r2SCAN+rVV10 run on C24H24FeN6O2Se2 in P-1 finished: calculated least direct gap = 0.80 eV
r2SCAN+U run on MgV4O8 in Cm finished: calculated least direct gap = 0.42 eV
r²SCAN run on CaF9Hg2K3 in P-3m1 finished: calculated least direct gap = 2.69 eV, calculated band gap with spin-orbit coupling = 2.56 eV
HSE06 run on ordered Ga1.5Al0.5O3 in R-3 finished: calculated least direct gap = 5.45 eV, density = 5.91 g/cm³, energy above competing phases = 29 meV/atom [observed: Ga1.5Al0.5O3 (alloy, monoclinic beta, C2/m): band gap = 5.15 eV (film, XPS energy loss onset)]
r2SCAN+U run on UNb3O10 in Fddd finished: calculated least direct gap = 1.33 eV, calculated band gap with spin-orbit coupling = 1.20 eV
B3LYP run on antifluorite Mg2Ge in Fm-3m finished: calculated least direct gap = 2.03 eV [observed: smallest direct gap = 1.64 eV]
r2SCAN+rVV10 run on Bi3InSe6 in R3m finished: calculated least direct gap = 0.78 eV, calculated band gap with spin-orbit coupling = 0.18 eV [observed: Bi1.5In0.5Se3 (alloy, R-3m): band gap = 0.6 eV (film, optical)]
HSE06 run on CuOSmTe in P4/nmm (remark: 4f levels left out) finished: calculated least direct gap = 2.61 eV, calculated band gap with spin-orbit coupling = 1.96 eV, calculated least direct gap with spin-orbit coupling = 2.42 eV
HSE06 run on CeFS in P4/nmm finished: calculated least direct gap = 2.02 eV
HSE06 run on NaP7 in I4_1/acd finished: calculated least direct gap = 2.48 eV, calculated band gap with spin-orbit coupling = 2.48 eV
r²SCAN run on N2OTi2 in P1 finished: calculated least direct gap = 1.28 eV
HSE06 run on MoN6Na3Np2 in C2/m finished: calculated least direct gap = 0.17 eV